Computed values

Formula, Space group, System, Functional, Remark, Result, observed
Sr2RhPdGa4, Amm2, -, DFT (r2SCAN), -, V/N 21.5 Å^3/atom, -
Na6ICl5, C2/m, -, hybrid DFT (HSE06), -, calculated direct gap Eg^dir 5.55 eV; calculated band-gap energy (incl. SOC) 5.33 eV; calculated minimum vertical band gap in the presence of SOC 5.33 eV, -
LiCd2GaS4, I-4, "+4.5% biaxial strain in the (001) plane, other dimensions held", DFT (r2SCAN), -, electron effective mass 0.22 m0, -
Be3Po2Te, Cmc2_1, -, hybrid DFT (HSE06), -, net spin moment 0.00 μ_B/atom, -
TaPt2, Cmcm, T/K = 600, DFT (r2SCAN), -, 50% thermal conductivity accumulation frequency 52 cm⁻¹; 90% thermal conductivity accumulation frequency 117 cm⁻¹, -
Hf4CoCu3, Pmm2, -, PET-OMat-S (machine-learned potential), -, ΔEf -0.21 eV per atom, -
LiSr2CuAs2, P-6m2, -, DFT (r2SCAN), -, average partial charge on lithium by Bader partitioning 0.84 e; average partial charge on strontium by Bader partitioning 1.41 e; average partial charge on copper by Bader partitioning -0.10 e; average partial charge on arsenic by Bader partitioning -1.78 e, -
Cd2SeI2, Cmc2_1, -, r2SCAN+D4, -, ΔEf -0.72 eV per atom, -
zinc silicon nitride (010) (Pna2_1) on magnesium silicon nitride (010) (Pna2_1), -, -, r2SCAN+rVV10 with HSE06 band edges, -, VBO (ZnSiN2 − MgSiN2) 0.233 eV; CBO (ZnSiN2 − MgSiN2) -0.476 eV, -
AgCuAl6, Fm-3m, -, hybrid DFT (HSE06), -, V/N 16.0 Å^3/atom, -
NH4CdPO4·H2O, Pnma, -, r2SCAN+rVV10, -, hull distance 0.0 meV atom⁻¹; cohesive energy per atom 4.05 eV per atom; D_calc 3.19 g/cc, NH4CdPO4(H2O) (orthorhombic): density 3.11 g/cm³
Ca2MnTaO6, P21/m, -, DFT (r2SCAN), -, shear modulus 85 GPa; Young's modulus 216 GPa, -
famatinite-type Cu3AsSe4, -, "Rh incorporated on the Cu sublattice (RhCu) (site 1 of 2), sublattice concentration 1/12", MACE-MPA-0 (machine-learned potential), -, ΔE_sub 0.36 eV, -
K2NaScBi2, Ibam, -, r2SCAN+rVV10, -, electron density-of-states effective mass 2.3 m0; effective density of states in the conduction band at room temperature 8.6e+19 cm^-3; energy distance from the lowest conduction band to the next 0.01 eV; hole effective mass 1.1 m0; mdh* 2.1 m0; effective density of states in the valence band at room temperature 7.7e+19 cm^-3, -
BiTa3O9, P2_1/m, Bi vacancy (VBi), r2SCAN with HSE06 band edges, "By its imaginary polar vibration the perfect crystal would distort at 0 K, and these numbers are for the undistorted form", N_unpaired (q = +1) 2; N_unpaired (q = -3) 0.00, -
W2V4C5Si, P3m1, -, OFR2, doubtful: it includes the strain energy of another functional's geometry, ΔEf -0.23 eV per atom, -
Ca2Pd2Sn3, C2/m, -, DFT (r2SCAN), -, imaginary part of the dielectric constant due to interband transitions at 0.5 eV 45; imaginary part of the dielectric constant due to interband transitions at 0.75 eV 38; imaginary part of the dielectric constant due to interband transitions at 1 eV 25; imaginary part of the dielectric constant due to interband transitions at 1.25 eV 21; imaginary part of the dielectric constant due to interband transitions at 1.5 eV 21; imaginary part of the dielectric constant due to interband transitions at 2 eV 17, -
Cu2InSnS4, I-42m, -, DFT (r2SCAN), -, magnitude of the In quadrupole coupling constant 55.1 MHz; highest In NQR frequency 9.19 MHz; electric field gradient Vzz at Sn 1.68 ×10²¹ V/m²; (Vxx − Vyy)/Vzz at the Sn site 0.00; electric field gradient Vzz at S -5.55 ×10²¹ V/m²; (Vxx − Vyy)/Vzz at the S site 0.68, -
zircon-type thulium vanadate, -, -, DFT (PBEsol), -, shear modulus 56 GPa; Young's modulus 149 GPa, -
KTP-type RbTiPO5, -, at 10 GPa, hybrid DFT (HSE06), doubtful, hole effective mass (harmonic mean over directions) 1.703 m0, -
Y4Pd3Si, Pmm2, "(011)-oriented surface, Y-terminated, with Pd and Pd beneath", DFT (r2SCAN), -, workfunction 3.56 eV, -
PrBiSe3, Cmcm, -, PET-OMat-S (machine-learned potential), -, bulk modulus B 58 GPa, -
PdIn3, Pnma, -, DFT (r2SCAN), -, optical reflectivity R at 450 nm 74 %; optical reflectivity R at 550 nm 74 %; optical reflectivity R at 633 nm 74 %; optical reflectivity R at 650 nm 74 %, -
YAgAu2Al2, P-3m1, -, DFT (r2SCAN), -, calculated band-gap energy (incl. SOC) 0.00 eV, -
C6H4O4N2·H2O, P-1, -, r2SCAN+rVV10, -, shear modulus 13 GPa; Young's modulus 32 GPa, -
CdxMg1−xGeAs2 (x = 0.75), I-42d, chemically disordered alloy, r2SCAN+rVV10, -, V/N 24.8 Å^3/atom, -
C12H8Br2FeN4, Pnnm, "(010) surface, ending in N over H", r2SCAN+rVV10, -, site-projected magnetic moment of the outermost Fe atoms 3.43 Bohr magnetons, -
V3Mo3Al2, R32, -, DFT (r2SCAN), -, real part of the dielectric function at 633 nm 4.3; ε2 at 633 nm 32, -
CuAgSc2S3Te, Cm, -, MS2, -, hole effective mass (harmonic mean over directions) 0.818 m0, -
La2NSeF, C2/m, T/K = 600, DFT (r2SCAN), -, "median vg of heat-carrying phonons along the κ_max direction 1.6 km/s; median phonon lifetime (heat-carrying modes, κ_max direction) 3.3 ps", -
monazite neodymium orthophosphate, -, -, B3LYP, -, unit-cell parameter a 6.481 Å; b lattice parameter 7.046 Å; cell length c 8.206 Å; unit cell parameter beta 125.89 °, "b = 6.95 Å (diffraction, on the paper's own axes)"
Cu3VTe2S2, Cmm2, -, DFT (r2SCAN), -, electron effective mass me* along the a direction 1.3 m0; electron effective mass along [010] 2.1 m0; electron effective mass along [001] 3.2 m0, -